Compound	Symmetry	System	experiment	Functional	Remark	Result
VO2(OH)	Cc	-	-	r²SCAN+rVV10	-	ρ_calc 3.48 g/cc; energy relative to competing phases 24 meV per atom; cohesive energy E_c 5.21 eV atom⁻¹
NbMo2Al	Ama2	-	-	r²SCAN+rVV10	-	formation energy per atom -0.26 eV atom⁻¹
CsVN2	C2/c	-	-	r²SCAN+rVV10	-	net magnetic moment μ 0.00 μB per atom
zinc oxide	-	-	band gap 3.2 eV (300 K)	evGW0 from r²SCAN	-	minimum vertical QP gap in eigenvalue-only self-consistent GW with fixed W (evGW0) 3.25 eV
Ta2VN3	P-6m2	-	-	r²SCAN	doubtful	density of states N(E) averaged over approximately E_F ± 0.2 eV 0.053 states/eV per atom
D022 NbAl3	I4/mmm	-1% uniaxial strain along [110]	-	PET-MAD-S 1.6 (machine-learned potential)	-	V/N 15.6 Å3/atom
HfZrN2	P4/mmm	on the lattice of HfZrC2	-	GGA-PBEsol	without LO-TO splitting	maximum zone-center phonon frequency (no LO-TO splitting) 447 cm^-1
Si, doped with 10^20 cm⁻³ Al, grown at 1200 °C	-	-	-	VASP (PBEsol with hybrid band edges)	-	log₁₀(p/cm⁻³) 19.99; acceptor transition level relative to the VBM 0.0327 eV; solute supersaturation Δμ 0.219 eV
RbCd(NO2)3	R3	-	volume 14.11 Å³/atom (diffraction)	HSE06	-	V/N 14.5 Å3/atom
MnSn3S4	Pmn2_1	-	-	r²SCAN	-	ρ_calc 4.44 g/cc; cohesive energy E_c 3.71 eV atom⁻¹
Al5AsO9	P-3	-	-	HSE06	-	calculated E_g 5.61 eV
V3Cr2OsSi2	Pmm2	-	-	r²SCAN	-	ρ_calc 8.38 g/cc; energy relative to competing phases 8 meV per atom; cohesive energy E_c 5.25 eV atom⁻¹; Fermi-level density of states 0.52 per eV per atom
sphalerite-type cadmium selenide	-	at 3 GPa	CdSe (P63mc) at ambient pressure: volume 28.05 Å³/atom (diffraction)	GGA-PBE	-	V/N 28.1 Å3/atom
PuMgNi4	F-43m	-	-	r²SCAN	-	ρ_calc 9.95 g/cc; energy relative to competing phases -21 meV per atom; cohesive energy E_c 4.19 eV atom⁻¹; Fermi-level density of states 0.61 per eV per atom
skippenite (Bi2Se2Te)	R-3m	ultrathin sheet, layer number N = 1	-	PET-MAD-S 1.6+D3(BJ) (machine-learned potential)	-	cleavage energy 0.34 J m⁻²
ordered Mg0.5Zn0.5Te	R3m	-	-	GGA-PBEsol	-	ρ_calc 4.675 g/cc; ⟨d_NN⟩ 2.671 Å; lattice parameter a 4.407 Å; c-axis length 21.85 Å; mean Te-site bond distance (CN = 4) 2.711 Å
RbCuTe	P6_3/mmc	-	-	PBEsol, Reuss's bound at 300 K	-	Reuss lower bound on the bulk modulus at room temperature from GGA-PBEsol 27 GPa
Na2Ti2As2O	I4/mmm	-	-	r²SCAN	-	maximum local moment m_max 0.48 μB; saturation magnetization 0.00 T; E(lowest non-FM order) − E(FM) -20 meV per magnetic atom
rutile-type osmium dioxide	-	at 5 GPa	OsO2 (P42/mnm) at ambient pressure: volume 10.75 Å³/atom (diffraction)	GGA-PBEsol	-	V/N 10.5 Å3/atom
ordered Zr0.75Ti0.25N	Pm-3m	-	-	GGA-PBE	-	formation energy per atom -1.70 eV atom⁻¹
lithium zinc nitride	F-43m	-	-	GGA-PBEsol	-	ν (Hill average) 0.206; polycrystalline longitudinal sound velocity 7.091 km s⁻¹; transverse acoustic velocity v_T in polycrystalline form 4.317 km s⁻¹; θ_D from elastic constants 670.4 K
TaFe3	P-4m2	-	-	r²SCAN	-	ρ_calc 11.03 g/cc; energy relative to competing phases 1 meV per atom; cohesive energy E_c 5.55 eV atom⁻¹; Fermi-level density of states 0.67 per eV per atom
Th2RhIrP2	Imm2	-	-	r²SCAN	-	ρ_calc 11.38 g/cc; energy relative to competing phases 4 meV per atom; cohesive energy E_c 6.63 eV atom⁻¹; Fermi-level density of states 0.53 per eV per atom
ordered Sn0.5Ge0.125Si0.375	Pmm2	(010) biaxial strain, ε = +2.4%	-	rSCAN	-	strain energy E_s 12.45 meV per atom; avg. in-plane stress (+ = tension) 2.837 GPa
LiCaMn6O8	Fm-3m	-	-	r²SCAN	-	formation energy per atom -2.06 eV atom⁻¹
NaAg2	Fd-3m	W substituting for Na, 1 in 8	-	GGA-PBE	-	density of states N(E) averaged over approximately E_F ± 0.4 eV 0.499 states/eV per atom
AgFeS2	I-42d	-	density 4.53 g/cm³ (chalcopyrite)	r²SCAN+rVV10	-	ρ_calc 4.63 g/cc; energy relative to competing phases 7 meV per atom; cohesive energy E_c 3.98 eV atom⁻¹
Sc2Pt2SnTe	P-4m2	-	-	HSE06	-	calculated E_g 0.55 eV
Ti2CN	P4/mmm	1/1 superlattice	-	GGA-PBE	-	V/N 9.8 Å3/atom
rutile tin dioxide	P4_2/mnm	(001) biaxial strain, ε = -2%	unstrained SnO2 (P42/mnm): volume 11.92 Å³/atom (diffraction)	AM05+SOC	-	V/N 11.9 Å3/atom
Li3Zr5N7	P3m1	-	-	r²SCAN	-	V/N 11.6 Å3/atom
NaThO(BO3)	P-6m2	-	-	r²SCAN	-	ρ_calc 5.56 g/cc; energy relative to competing phases 111 meV per atom; cohesive energy E_c 6.59 eV atom⁻¹